First-principles data

Calculations on Zn3AlSe4 (P-43m) with r²SCAN yield a minimum principal-axis plasma energy ħω_p,min of 3.55 eV, an ωp,mid/ωp,max (principal values) of 1, a solar absorptivity of a planar surface of 62 %, a light transmittance τv of a layer of thickness 10 nm under daylight illumination of 91 %, a −ε1/ε2 at 633 nm of 0.00 and a R(633 nm) of 7 %.
With SCAN+rVV10, we obtain for Ga2MgSe3Te (P1) an electron effective mass of 0.20 m₀.
With r²SCAN, we obtain for Ag2GaY8 (C2/m) a 46 component of the elastic stiffness tensor in Voigt notation of -0.3 GPa.
With r²SCAN, we obtain for As8Ga5In3 (P3m1) a volumetric mass density of 5.393 g/cm3, an avg. NN distance rNN of 2.497 Å, a lattice constant a of 4.110 Å, a c lattice constant of 27.21 Å and an average distance from the As site to its 4 nearest neighbors of 2.530 Å.
Calculations on AsV2 (Cmce) with r²SCAN yield a density of states at the Fermi energy of 0.46 per eV per atom.
Calculations on BaHgSe2 (Pmc21) with LAK yield a formation enthalpy of -1.25 eV per atom.
With HSE06 + spin-orbit coupling, we obtain for TaSiAs (P4/nmm) a Sa (undoped, 300 K) of 19 μV K⁻¹, a Sa (undoped, 600 K) of 15 μV K⁻¹, a Sa (undoped, 900 K) of 13 μV K⁻¹, a thermoelectric power of the undoped crystal parallel to the c axis at room temperature of -14 μV K⁻¹, a thermoelectric power of the undoped crystal parallel to the c axis at 600 K of -25 μV K⁻¹ and a thermoelectric power of the undoped crystal parallel to the c axis at 900 K of -28 μV K⁻¹.
Calculations on BaCaO4 (Cmmm) (superlattice period 1 + 1) with HSE06 yield an average volume per atom of 14.6 A^3/atom.
With PET-OMat-S (machine-learned potential), we obtain for CaCl6RbSb (P312) a bulk modulus B0 of 12 GPa.
Calculations on AgCrO4 (P21/c) with r2SCAN+rVV10 shifted to the HSE06 gap yield a static index of refraction (electronic only) of 2.83, a clamped-ion dielectric permittivity ε(∞) of 8.02, a birefringence in the long-wavelength limit of 0.628, a 589 nm birefringence of 1.122, a direct absorption edge (α = 1 μm⁻¹) of 1.67 eV and a theoretical absorption threshold measured from the band-gap energy of 0.23 eV.
Calculations on 9R-BaO3Ru (R-3m) with r²SCAN yield a formation enthalpy of -2.04 eV per atom.
With r2SCAN+rVV10, we obtain for NdPt2 (111) [Fd-3m] on top of As2SO6 (001) [P21212] (remark: this method failed a lab check: work of separation) a work of separation per unit area of 2.43 J/m2.
Calculations on F8K6Mn (Fm-3m) with r2SCAN+U shifted to the HSE06 gap yield a static index of refraction (electronic only) of 1.39, a clamped-ion dielectric permittivity ε(∞) of 1.92, a RI at 589 nm of 1.39, an Abbe number of 84, a direct absorption edge (α = 1 μm⁻¹) of 5.56 eV and a theoretical absorption threshold measured from the band-gap energy of 1.02 eV.
Calculations on the (001) H26Mg7Sr6 surface (C2/m) (terminated by 2 H, with 2 Mg beneath and, on the other side, Sr-terminated, with 2 H beneath) with r²SCAN yield an average surface energy of the two slab faces of 0.60 J/m2, an energy of occupied surface states above the valence band maximum of 0.16 eV and a mean surface stress (fxx + fyy)/2 (tension positive) of 0.2 N/m.
Calculations on AgZr2 (C2/m) with r²SCAN yield a principal component of the electric field gradient at the silver site of -4.17 ×10²¹ V/m² and an Ag quadrupolar asymmetry parameter ηQ of 0.88.
Calculations on F6FeRh (R-3) with r2SCAN+U yield a r.m.s. amplitude of thermal vibration of Fe along the c-axis at T = 298 K of 0.069 Å, a root mean square atomic displacement (Fe, ⊥ c, 298 K) of 0.072 Å, a r.m.s. amplitude of thermal vibration of Rh along the c-axis at T = 298 K of 0.063 Å, a root mean square atomic displacement (Rh, ⊥ c, 298 K) of 0.065 Å, a r.m.s. amplitude of thermal vibration of F along the c-axis at T = 298 K of 0.103 Å and a root mean square atomic displacement (F, ⊥ c, 298 K) of 0.096 Å.
Calculations on AlCoV (I4mm) (at the lattice parameters of CoFeAl) with AM05+SOC yield a density of states within about 0.2 eV of the Fermi energy of 0.912 states/eV per atom.
With r²SCAN, we obtain for Ti8In (I4/mmm) (remark: With all its spins parallel, the crystal lies 1.8 meV per spin above this order in r2SCAN, which is far less than in the model. So its spins don't follow the model, and none of these values can be relied on) a paramagnetic Curie–Weiss temperature of -69 K.
With r2SCAN + spin-orbit coupling, we obtain for p-type conduction in olivine GeMg2O4 a Seebeck coefficient at 900 K and a carrier concentration of 1e+18 cm⁻³ of 809 μV K⁻¹, a Seebeck coefficient at 900 K and a carrier concentration of 1e+19 cm⁻³ of 611 μV K⁻¹, a Seebeck coefficient at 900 K and a carrier concentration of 1e+20 cm⁻³ of 413 μV K⁻¹ and a Seebeck coefficient at 900 K and a carrier concentration of 1e+21 cm⁻³ of 220 μV K⁻¹.
Calculations on AgBr4Li (C2/c) with r2SCAN+rVV10 yield an average volume per atom of 26.4 A^3/atom.
In the lab, undoped Cd3O4Zn (alloy, Fm-3m) shows an optical gap of 2.8 eV. With r2SCAN+D3(BJ)-ATM, we obtain for Vac_O^× (next to 5 Cd and 1 Zn) in Cd3O4Zn (Cmmm) (32-atom host supercell) a theoretical width of the largest electronic gap close to EF of 0.232 eV and a theoretical E_gap (HOMO-LUMO) of 0.232 eV.
With r²SCAN, we obtain for Al6TiV (P4/mmm) a V quadrupolar coupling constant CQ (absolute value) of 5.41 MHz and a highest ν_NQR(V) of 1.16 MHz.
With mBJ, we obtain for As2Ba3S8 (P-3m1) (biaxially strained by +0.75% in the (0001) plane) a directionally averaged hole effective mass (harmonic mean) of 1.012 m₀ and a median energy of optical transitions of 6.930 eV.
Calculations on the interface between LaRh2 and H-terminated diamond (110) with r²SCAN yield an interfacial energy per unit area (γ_int) of 0.34 J/m2.
Calculations on a-SiCaLaOx (Si:Ca:La = 64:29:7) with r2SCAN+rVV10 (remark: a learned potential made the glass) yield a gravimetric density of 2.949 g/cm3, a tensile modulus of 72.841 GPa, a mean cation coordination number of 4.824, a bond length (mean) of 1.996 Å and a formation energy per atom of -3.168 eV per atom.
Calculations on ReV (Pm-3m) with r²SCAN yield a nearest-neighbour bond length d(V–Re) of 2.62 Å.
With PET-MAD-S 1.6 (machine-learned potential), we obtain for Al6CuIr (P4/mmm) a bulk modulus B0 of 127 GPa.
Calculations on Hf2Ti4In3 (C2/m) with r²SCAN yield a Hf 5d projected DOS at the Fermi level (states/eV per Hf atom) of 0.48, a Ti 3d projected DOS at the Fermi level (states/eV per Ti atom) of 0.66, an In 5s projected DOS at the Fermi level (states/eV per In atom) of 0.010 and an In 5p projected DOS at the Fermi level (states/eV per In atom) of 0.15.
With r2SCAN+rVV10, we obtain for BrH2I3K6 (C2/m) an E above hull of 48 meV atom⁻¹, an atomisation energy per atom of 2.57 eV per atom, a volumetric mass density of 2.75 g/cm3 and a DFT+SOC formation energy of -1.223 eV per atom.
Calculations on C13H9BCl3N (P-1) with HSE06 yield a theoretical energy gap of 2.53 eV.
Calculations on H6K2RbRh (Fm-3m) with r²SCAN yield a hydrogen 1s occupation number per atom of 1.3 and a H 1s-band center vs. VBM (occupied states) of -1.86 eV.
With r²SCAN, we obtain for the (010) surface of perovskite SrIrO3 (Pnma) (ending in half a plane of Ir over O) a surface energy σ of 1.30 J/m2.